First-principles data

Task: estimate the r²SCAN+U result for SrFeAlO4 (I-4).
Answer: vibrational entropy (50 K) 18.9 J/(mol K), vibrational entropy (100 K) 48.3 J/(mol K), vibrational entropy (200 K) 105.7 J/(mol K), vibrational entropy (298 K) 152.6 J/(mol K), vibrational entropy (600 K) 255.5 J/(mol K) and vibrational entropy (1000 K) 339.5 J/(mol K)

Task: estimate the DFT (r2SCAN) result for YCo2Al9 (P6/mmm).
Answer: energy above hull 61 meV/atom, cohesive energy 4.16 eV/atom, states at Fermi level 0.34 per eV per atom, unenhanced Sommerfeld coefficient 9.6 mJ/(mol K²) and density 3.73 g/cm³

Q: What does DFT (r2SCAN) give for ZrPdP (P-62m)?
A: The energy above hull is 50 meV/atom, the cohesive energy is 5.53 eV/atom, the states at Fermi level is 0.68 per eV per atom, the unenhanced Sommerfeld coefficient is 4.77 mJ/(mol K²) and the density is 7.89 g/cm³.

Q: What does DFT (r2SCAN) give for Mg2RhAl3 (R-3m)?
A: The energy above hull is 11 meV/atom, the cohesive energy is 3.73 eV/atom, the states at Fermi level is 0.29 per eV per atom, the unenhanced Sommerfeld coefficient is 4.08 mJ/(mol K²) and the density is 3.87 g/cm³.

Task: estimate the r²SCAN+rVV10 result for Ba2GeTe5 (Cm).
Answer: isochoric heat capacity (50 K) 123.2 J/(mol K), isochoric heat capacity (100 K) 168.8 J/(mol K), isochoric heat capacity (200 K) 190.4 J/(mol K), isochoric heat capacity (298 K) 195.2 J/(mol K), isochoric heat capacity (600 K) 198.4 J/(mol K) and isochoric heat capacity (1000 K) 199.2 J/(mol K)

Q: What does DFT (r2SCAN) give for PdPt5Bi (P4/mmm)?
A: The energy above hull is 56 meV/atom, the cohesive energy is 5.01 eV/atom, the states at Fermi level is 0.87 per eV per atom, the unenhanced Sommerfeld coefficient is 14.42 mJ/(mol K²), the density is 17.38 g/cm³ and the formation energy with spin-orbit coupling is 0.010 eV/atom.

Task: estimate the PBEsol, harmonic, at constant volume result for Pd5Ag2Sb (I4/mmm).
Answer: harmonic heat capacity at 298 K by PBEsol 192.8 J/(mol K)

Q: What does PBEsol+DMFT give for NbNiCo4 (F-43m)?
A: The electronic heat capacity coefficient γ is 77.76 mJ/(mol K²).

Task: estimate the DFT (r2SCAN) result for SrEuAg2As2 (P-3m1).
Answer: energy above hull 3 meV/atom, cohesive energy 3.49 eV/atom, states at Fermi level 0.06 per eV per atom, unenhanced Sommerfeld coefficient 0.78 mJ/(mol K²) and density 6.88 g/cm³

Task: estimate the r²SCAN+rVV10 result for Sr4AsPBr2 (P2/m).
Answer: isochoric heat capacity (50 K) 91.2 J/(mol K), isochoric heat capacity (100 K) 153.6 J/(mol K), isochoric heat capacity (200 K) 185.6 J/(mol K), isochoric heat capacity (298 K) 192.8 J/(mol K), isochoric heat capacity (600 K) 197.6 J/(mol K) and isochoric heat capacity (1000 K) 199.2 J/(mol K)

Q: What does PBEsol+DMFT give for hexagonal FeGe (P6/mmm) (-3% uniaxial strain along [0001])?
A: The electronic heat capacity coefficient γ is 41.18 mJ/(mol K²).
In experiments on FeGe (P213), the Sommerfeld coefficient is 10.6 mJ/(mol K²) (at low temperatures, from the heat capacity, on single crystals).

Task: estimate the r²SCAN+U result for MnInGaO4 (Imma).
Answer: isochoric heat capacity (50 K) 18.9 J/(mol K), isochoric heat capacity (100 K) 55.3 J/(mol K), isochoric heat capacity (200 K) 110.6 J/(mol K), isochoric heat capacity (298 K) 137.9 J/(mol K), isochoric heat capacity (600 K) 163.8 J/(mol K) and isochoric heat capacity (1000 K) 170.8 J/(mol K)